Q: What does r2SCAN give for ZrTi2AgN [P4/mmm]?
A: The maximum spin moment within an atomic sphere is 0.35 μB.

Q: What does r²SCAN+U give for FeHP2O7 [P21/c, monoclinic]?
A: The maximum spin moment within an atomic sphere is 4.02 μB and the energy by which the best altermagnetic configuration is favored over the best non-altermagnetic one is -2.3 meV per magnetic atom.

Task: estimate the r²SCAN+rVV10 result for Sn2UNa3Te6 [C2/m, monoclinic].
Answer: maximum spin moment within an atomic sphere 1.81 μB

Task: estimate the r2SCAN result for Ag2YGdO4 [P-3m1, trigonal].
Answer: maximum spin moment within an atomic sphere 6.85 μB

Task: estimate the r²SCAN+U result for RuCu2Sr3O9 [P-3m1, trigonal].
Answer: maximum spin moment within an atomic sphere 1.05 μB

Task: estimate the r²SCAN+U result for VSrO3 [P-1, triclinic].
Answer: maximum spin moment within an atomic sphere 0.68 μB

Task: estimate the r²SCAN+U+rVV10 result for WRbCl6 [C2/c, monoclinic].
Answer: maximum spin moment within an atomic sphere 0.64 μB, average spin splitting in the highest 1 eV of occupied states 0.051 eV, mean spin splitting ⟨ΔEs⟩ of the empty bands (lowest 1 eV) 0.038 eV and energy by which the best altermagnetic configuration is favored over the best non-altermagnetic one -0.1 meV per magnetic atom

Q: What does r2SCAN give for ZnRhMn2 [F-43m, cubic]?
A: The maximum spin moment within an atomic sphere is 3.79 μB.

Q: What does r2SCAN give for GaPaV2O8 [Cmmm]?
A: The maximum spin moment within an atomic sphere is 0.74 μB.

Task: estimate the r²SCAN+U result for (VO)2P2O7 [Pbcn].
Answer: maximum spin moment within an atomic sphere 0.73 μB and energy by which the best altermagnetic configuration is favored over the best non-altermagnetic one -3.0 meV per magnetic atom

Q: What does r2SCAN give for SrRu2O6 [P-31m]?
A: The maximum spin moment within an atomic sphere is 1.41 μB.
Experiment gives SrRu2O6 (P-31m) an ordered moment of 1.425 μB (for Ru, 7.5 K, neutron powder diffraction).

Task: estimate the r2SCAN result for CrCo5As [P4/mmm].
Answer: maximum spin moment within an atomic sphere 2.66 μB

Task: estimate the r²SCAN+U result for TiFeLaCaO6 [Pc, monoclinic].
Answer: maximum spin moment within an atomic sphere 3.99 μB and energy by which the best altermagnetic configuration is favored over the best non-altermagnetic one -11 meV per magnetic atom

Task: estimate the r2SCAN result for Ni3MnLa2Sb4 [P-4m2, tetragonal].
Answer: maximum spin moment within an atomic sphere 3.83 μB

Q: What does r2SCAN give for PtNi2V [I-4m2, tetragonal]?
A: The maximum spin moment within an atomic sphere is 0.63 μB.

Task: estimate the r²SCAN+rVV10 result for C16H18Cu3N2O18P4 [P-1, triclinic].
Answer: maximum spin moment within an atomic sphere 0.71 μB

Task: estimate the r²SCAN+U result for MoVTiO6 [P42nm, tetragonal].
Answer: maximum spin moment within an atomic sphere 1.45 μB, average spin splitting in the highest 1 eV of occupied states 0.115 eV, mean spin splitting ⟨ΔEs⟩ of the empty bands (lowest 1 eV) 0.095 eV and energy by which the best altermagnetic configuration is favored over the best non-altermagnetic one 3.3 meV per magnetic atom

Task: estimate the r²SCAN+rVV10 result for La3As2 [R-3m].
Answer: maximum spin moment within an atomic sphere 0.29 μB

Task: estimate the r²SCAN+U+rVV10 result for VScTlCl6 [P-31c, trigonal].
Answer: maximum spin moment within an atomic sphere 2.48 μB

Task: estimate the r2SCAN result for BaN2 [I4/mmm, tetragonal].
Answer: maximum spin moment within an atomic sphere 0.24 μB

Q: What does r²SCAN+rVV10 give for PaCuKTe3 [Cmcm, orthorhombic]?
A: The maximum spin moment within an atomic sphere is 1.07 μB.

Q: What does r2SCAN give for NbTiY2Si2 [P-4m2, tetragonal]?
A: The maximum spin moment within an atomic sphere is 0.16 μB.

Task: estimate the r2SCAN result for Hf2Zr3Co2 [C2/m].
Answer: maximum spin moment within an atomic sphere 0.91 μB

Q: What does r²SCAN+rVV10 give for Hf2MnK2Te6 [C2/m, monoclinic]?
A: The maximum spin moment within an atomic sphere is 4.45 μB.